* rhombohedral MnP2S6 [R3, #146]: r2SCAN+rVV10 Curie temperature (Tc) 115 K, mean-field ordering temperature 178 K, ΘCW 178 K, bandwidth of the spin-wave dispersion 45 meV, spin stiffness D 120 meV Å², exchange stiffness A 0.77 pJ/m
* rhombohedral Na3Li3CoCl8 [R-3m, #166]: r2SCAN+U VB1–VB2 splitting in the spin channel of the VBM 0.08 eV
* trigonal Zn3S2Te [P3m1, #156], -0.5% biaxial strain in the (0001) plane: DFT (r2SCAN) volume per atom 22.2 Å3/atom
* amorphous Hf31Zr29La21Ti19 oxide: r2SCAN+rVV10 (remark: a learned potential made the glass) average Born dynamical charge of hafnium 5.05 e, average Born dynamical charge of lanthanum 4.34 e, average Born dynamical charge of oxygen -2.56 e, average Born dynamical charge of titanium 4.69 e, average Born dynamical charge of zirconium 5.13 e
* monoclinic RaAs3 [C2/m, #12], Ra-site La, 1 in 8: r2SCAN+SOC DOS near EF (about ±0.4 eV) 0.201 states/eV per atom
* monoclinic Cu2TiTe3 [C2/m, #12], (20-1) facet, Te termination above Te and Ti: DFT (r2SCAN) perpendicular relaxation of the outermost tellurium atoms away from the slab's central plane 0.02 Å
* trigonal LaYCu2Ga2 [P-3m1, #164], on the lattice of LaYCu2Si2: hybrid DFT (HSE06) calculated electronic band gap 0.00 eV
* rhombohedral Rb6CaI8 [R-3, #148]: r2SCAN+rVV10 root-mean-square displacement of rubidium along the c axis at 298 K 0.184 Å, 298 K rms displacement ⟨u_⊥c²⟩^(1/2) of rubidium atoms 0.192 Å, root-mean-square displacement of calcium along the c axis at 298 K 0.160 Å, 298 K rms displacement ⟨u_⊥c²⟩^(1/2) of calcium atoms 0.160 Å, root-mean-square displacement of iodine along the c axis at 298 K 0.191 Å, 298 K rms displacement ⟨u_⊥c²⟩^(1/2) of iodine atoms 0.179 Å
* tetragonal MgIr2Al [P4/mmm, #123]: DFT (r2SCAN) reflectivity (450 nm) 46 %, reflectivity (550 nm) 45 %, reflectivity (633 nm) 41 %, reflectivity (650 nm) 40 %
* monoclinic In3AsSe2S [Cm, #8], (001) facet: r2SCAN+rVV10 (remark: perhaps lowered by a distortion) surface energy σ 0.57 J/m2
* orthorhombic Cd3(BO3)2 (cadmium orthoborate) [Pnnm, #58]: GW (G0W0 from r2SCAN) calculated minimum vertical gap between the valence and conduction bands 3.84 eV, quasi-particle pole strength at the valence band top 0.78, QP renormalization factor Z_CBM 0.84, calculated Eg^SOC 3.84 eV, calculated direct band gap with SOC 3.84 eV
* Ba2SrReO6 [R-3]: DFT (r2SCAN) distance between the nearest rhenium and oxygen atoms 1.92 Å, distance between the nearest strontium and oxygen atoms 2.42 Å, distance between the nearest barium and oxygen atoms 2.72 Å
* monoclinic Mg2Nb2O7 [C2/m, #12], holes in the valence band: HSE06+SOC maximum S²σ/τ at room temperature 8.2 ×10¹⁰ W/(m K² s), maximum S²σ/τ at 600 K 19 ×10¹⁰ W/(m K² s), maximum S²σ/τ at 900 K 24 ×10¹⁰ W/(m K² s)
* orthorhombic VFeCoAg [Pmmm, #47]: DFT-PBEsol (remark: doubtful) DOS near EF (about ±0.2 eV) 0.859 states/eV per atom, mean carrier speed at the Fermi energy 1.971 10⁵ m/s, spin polarization ratio near the Fermi energy -85.21 %, isotropic shear modulus μ (Hill approximation) 97.44 GPa, Young's modulus (Voigt–Reuss–Hill average) 247.9 GPa, largest atomic spin magnetic moment 1.776 μ_B
* C14 MgZn2: DFT (r2SCAN) compression modulus 76 GPa [measured: bulk modulus = 60.2 GPa (single crystal, Hill average of measured single-crystal elastic constants)]
* orthorhombic LaCuGa [Pnma, #62]: DFT (r2SCAN) volume per atom 20.9 Å3/atom